Simulation summary

crystal & space group & case & theory & result & lab value \\
\hline
Hf4TiZn3 & P4/mmm & - & r²SCAN & distance between the nearest hafnium and zinc atoms 2.85 Å; distance between the nearest hafnium and titanium atoms 2.94 Å & - \\
Au$_3$CuPd$_8$ & P1, no. 1 & - & r²SCAN & unsigned on-site spin magnetic moment (Pd, w/ SOC) 0.13 μ_B; net spin magnetic moment including spin–orbit interaction 1.04 μB per formula unit & - \\
LaKO$_2$ & R$\bar{3}$m, no. 166 & pressure: 2.5 GPa & PET-MAD-S 1.6 (machine-learned potential) & average volume per atom 17.8 Å³ per atom & LaKO2 (R-3m) at ambient pressure: volume 18.49 Å³/atom (diffraction) \\
BiEuSr$_2$Na$_3$As$_2$ & Amm2, no. 38 & - & r2SCAN+rVV10 & electron effective mass along the a axis 0.090 m_0; c-axis electron effective mass 0.32 m_0; conduction-band effective mass along b 0.46 m_0 & - \\
GaCdPSe & R3m, no. 160 & - & PBEsol & lowest optical-branch frequency at the BZ center (negative for an imaginary mode) 47.92 cm⁻¹ & - \\
V12Rh3Ga & Pmmm & - & r²SCAN & interband imaginary permittivity ε″ at 0.5 eV 115; interband imaginary permittivity ε″ at 0.75 eV 98; interband imaginary permittivity ε″ at 1 eV 72; interband imaginary permittivity ε″ at 1.25 eV 56; interband imaginary permittivity ε″ at 1.5 eV 49; interband imaginary permittivity ε″ at 2 eV 39 & - \\
CoLiNa$_2$H$_6$ & Fm$\bar{3}$m, no. 225 & - & PET-OMat-S (machine-learned potential) & heat of formation -0.28 eV/atom & - \\
AcTlTe$_2$ & R$\bar{3}$m, no. 166 & - & r2SCAN+rVV10 & average volume per atom 39.7 Å³ per atom & - \\
NiZnY$_2$O$_6$ & R$\bar{3}$, no. 148 & - & r2SCAN+U & Fröhlich coupling constant α for electrons 2.63; electron polaron binding energy 128 meV; conduction-band polaron mass 4.1 m_0; Fröhlich polaron coupling constant for holes 2.42; hole polaron binding energy 116 meV; hole effective mass including the polaron correction 3.1 m_0 & - \\
film of LaMg(110) on LuVO$_4$(100) & - & - & r2SCAN+rVV10 & shortest interfacial contact distance 2.04 Å; dipole-induced potential shift at the interface -1.28 eV & - \\
r-boron nitride & R3m, no. 160 & - & r2SCAN+rVV10 & elastic tensor component C$_{11}$ 934 GPa; elastic tensor component C$_{12}$ 203 GPa; elastic tensor component C$_{13}$ -0.8 GPa; elastic tensor component C$_{33}$ 38.1 GPa; elastic tensor component C$_{44}$ 6.8 GPa; elastic tensor component C$_{14}$ 4.0 GPa & - \\
Pd$_4$MgLa & F$\bar{4}$3m, no. 216 & - & r²SCAN & wavelength of the reflectance dip 660 nm; dip reflectivity R$_{dip}$ 52 % & - \\
KZnSbTe3 & P21/m & - & r2SCAN+rVV10 & V$_{zz}$ at the K nucleus -0.24 ×10²¹ V/m²; asymmetry parameter of the electric field gradient at K 0.60; K quadrupolar coupling constant C$_Q$ (absolute value) 0.347 MHz; maximum potassium nuclear quadrupole resonance (NQR) frequency 0.183 MHz; V$_{zz}$ at the Zn nucleus -1.11 ×10²¹ V/m²; asymmetry parameter of the electric field gradient at Zn 0.27 & - \\
In$_3$Hf & I4/mmm, no. 139 & - & r²SCAN & CIE 1976 lightness 84; a* (CIELAB colour) -1; b* 0.00; chroma (C*$_{ab}$) 1 & - \\
Mg2CrV3O11 & P-1 & - & r2SCAN+U & V$_{zz}$ at the Cr nucleus -2.52 ×10²¹ V/m²; asymmetry parameter of the electric field gradient at Cr 0.26; Cr quadrupolar coupling constant C$_Q$ (absolute value) 9.12 MHz; maximum chromium nuclear quadrupole resonance (NQR) frequency 4.62 MHz & - \\
Pb$_2$CaSrCl$_8$ & P2/m, no. 10 & - & r2SCAN+rVV10 & density of states effective mass for electrons 1.1 m_0; conduction-band effective DOS at 300 K 3e+19 cm^-3; energy separation to the next conduction band 0.68 eV; hole mass 1.7 m_0; DOS effective mass m*$_{DOS}$ (holes) 2.2 m_0; effective valence band density of states (300 K) 8.3e+19 cm^-3 & - \\